Calculated properties

Ga₄Ba₃ (space group Immm); r2SCAN+rVV10; average volume per atom 32.0 Å3/atom
amorphous Ge37Se63; a learned potential; dens. 4.204 g/cm^3; atomic density 33.039 atoms/nm³; average number of nearest neighbors per atom 2.739
Ir₃Mo₂Mg (space group P4/mmm); DFT (r2SCAN); Mg-site Vzz -0.04 ×10²¹ V/m²; Mo-site Vzz 1.03 ×10²¹ V/m²; molybdenum electric field gradient (EFG) asymmetry parameter 0.00; absolute value of the nuclear quadrupole coupling constant of molybdenum 0.550 MHz; highest-frequency Mo NQR line 0.165 MHz
Sn₂In₂SrBa (space group P6₃/mmc); DFT (r2SCAN); solar absorptance of an opaque sample 47 %; luminous transmittance T_lum for a 10 nm thin film 17 %; width of the hyperbolic frequency range 0.00 eV; mean imaginary dielectric constant ε₂ due to interband transitions at wavelengths of 800 to 2500 nm 14
beta-AuTi₃; DFT-PBE; total magnetic moment per atom 0.00 μB/atom
Sr₇Na₂O₈ (space group P-3m1); r2SCAN+rVV10; total magnetic moment per atom 0.00 μB/atom
H₄Mn₂P₂SO₉ (space group P1), distant dopant pair; PBEsol+DMFT (remark: not the ground state); largest persistent d-electron local moment in the paramagnet 4.007 μ_B; highest instantaneous on-site magnetic moment of the d electrons 4.089 μ_B
YAsS₄ (space group P-1), nanosheet, 2-layer stack; HSE12; VBM depth below vacuum 7.49 eV
PbCe₂H₂ (space group I4/mmm); DFT (r2SCAN); lead 6p occupation number per atom 2.8; DOS-weighted average of E − EF over occupied Pb 6p states -1.53 eV; hydrogen 1s occupation number per atom 1.1; DOS-weighted average of E − EF over occupied H 1s states -4.77 eV
Ge₃Se₅F₂ (space group P-1); r2SCAN+rVV10; total magnetic moment per atom 0.00 μB/atom
ZrSi2 (space group Cmcm); r2SCAN+D4; unit cell dimension a 3.678 Å; b lattice parameter 14.806 Å; c-axis lattice parameter 3.659 Å; vs measured: a = 3.72, b = 14.76, c = 3.67 Å (diffraction, on the paper's own axes)
Sr₃UO₁₄Te₄ (space group C2/c); DFT (r2SCAN); U-site Vzz 79.4 ×10²¹ V/m²; uranium electric field gradient (EFG) asymmetry parameter 0.07
AlAgMg₁₄ (space group P4/mmm); DFT (r2SCAN); bulk modulus B0 44 GPa
In₂IrLaTe (space group P4/mmm); r2SCAN+rVV10; ρλ along the worst axis 56.1 ×10⁻¹⁶ Ω m²
CeLa₂Cs₂O₆ (space group C2/m); DFT (r2SCAN); cerium 5d occupation number per atom 1.4; DOS-weighted average of E − E_VBM over occupied Ce 5d states -1.66 eV; cerium 4f occupation number per atom 0.9; DOS-weighted average of E − E_VBM over occupied Ce 4f states -0.50 eV; oxygen 2p occupation number per atom 4.8; DOS-weighted average of E − E_VBM over occupied O 2p states -0.94 eV
Ag3NbS4 (space group P-43m), Ho on Ag's site; hybrid DFT (HSE06) (remark: 4f levels left out); (+/2+) defect level above the top of the valence band 0.26 eV; (+/2+) defect level below the bottom of the conduction band 2.30 eV; (0/+) defect level above the top of the valence band 0.93 eV; (0/+) defect level below the bottom of the conduction band 1.63 eV
Y₄P₃S (space group I4/mmm); DFT (r2SCAN); shear modulus μ 66.4 GPa; E 161 GPa; Poisson's ratio ν 0.21; crystallographic density Dx 4.45 g/cm^3; hydrostatic bulk modulus 93.4 GPa; elastic anisotropy (universal index) 0.45
Ga₅InAs₃Sb₃ (space group Pmm2), neutral vacant Sb site (site 3 of 3), 24-atom simulation cell; DFT-PBEsol; calculated energy gap between occupied and unoccupied states 0.000 eV
Sc₄YLa₃O₁₂ (space group Pm); DFT (r2SCAN); formation energy relative to the convex hull 13 meV atom⁻¹; cohesive energy Ec 7.13 eV atom⁻¹; crystallographic density Dx 5.57 g/cm^3
1L-Bi₂Se₃/1L-GeH; r2SCAN+rVV10 with HSE06 band edges (remark: unreliable, as it has next to no gap); ΔEc (Bi₂Se₃ relative to GeH) -2.25 eV
AlGa₄P₄Sb (space group Imm2), ε_biax = -3% in the (001) plane; GFN1-xTB (tight binding); minimum optical phonon frequency ω_min at the Γ point (imaginary modes negative) 24.69 cm-1
Co₃PtNb₂ (space group R-3m), [1-100] axis strained by +2%, remaining dimensions unchanged; MACE-MPA-0 (machine-learned potential); total energy per atom referenced to zero strain 5.744 meV atom⁻¹; applied uniaxial stress (σ > 0 for tension) 6.500 GPa
HfAs₂O₇ (space group P2₁/c), Al incorporated on the Hf sublattice; DD-RSH-CAM (remark: further charges may be stable); (−/0) defect level above the top of the valence band 2.81 eV; (−/0) defect level below the bottom of the conduction band 6.06 eV
In₂Rh₃Zr (space group P4/mmm); DFT (r2SCAN) (remark: elastically unstable); crystallographic density Dx 10.3 g/cm^3